compound  symmetry  system  method  remark  computed band gap [eV]  experiment
Sr2Cs2AsP  P4mm, tetragonal  -  DFT-HSE06  -  1.8  -
Tl3MnNp2Te6  C2/m  -  DFT-HSE06  -  0.0  -
LaAu2InSn  P4/nmm  -  DFT-r2SCAN  -  0.0  -
FeSi-type RuSi  P213  -1% uniaxial strain along [110]  LDA (VWN)  -  0.2  unstrained RuSi (P213): band gap 0.26 eV (electrical transport)
NbRb2I5Cl  I4mm, tetragonal  -  r2SCAN+rVV10  -  0.6  -
C4H8N2S2  C2/c, monoclinic  -  M06-SX  -  5.2  -
NH4CdPO4·H2O  Pnma  -  DFT-HSE06  -  5.3  -
Dy12Ge5S28  P1, triclinic  -  DFT-HSE06  4f levels left out  2.0  -
cesium gadolinium zinc telluride (CsGdZnTe3)  Cmcm, orthorhombic  -  r2SCAN0  -  3.1  band gap 2.12 eV (orthorhombic, approximate)
CuAu-ordered copper aluminium diselenide  -  uniaxially strained by -0.8% along [110]  r2SCAN+D3(BJ)  -  1.6  unstrained CuAlSe2 (chalcopyrite, I-42d): band gap 2.7 eV (298 K)
Heusler AlAu2Sc  -  -  DFT-r2SCAN  -  0.0  band gap 0 eV (a metal, no gap)
Dy3Si3O10F  P21/c  -  DFT-HSE06  4f levels left out  7.0  -
intermetallic Ta2CrIr  P4/mmm, tetragonal  at 16 GPa  DFT-PBEsol  -  0.0  -
ScYCF2  P3m1, trigonal  -  DFT-HSE06  -  2.0  -
ordered Mg2In2.5Ga0.5  -  film, in (001) orientation,, roughly 14 angstroms thick, using the ordered phase's crystallographic axes, outermost indium atoms replaced by lead  DFT-HSE06  -  0.0  -
2H-tungsten diselenide  -  sheared by +1.8% between the [11-20] and [0001] axes  DFT (LDA)  -  0.8  unstrained WSe2 (2H, P63/mmc): band gap 1.2 eV